formula, source, cell volume V [Å³]
"GdGaTeO6 (rosiaite-type superstructure, P-31c, 18 atoms per cell, powder XRD)", experimental, 224.4
"CeIn5Co (P4/mmm, Z = 1, diffraction)", experimental, 159.6
"ReC5BrO5 (Pnma, Z = 4, diffraction)", experimental, 856.5
"LaCo12B6 (SrNi12B6 type, R-3m, hexagonal axes, Z = 3, 298 K)", experimental, 591.3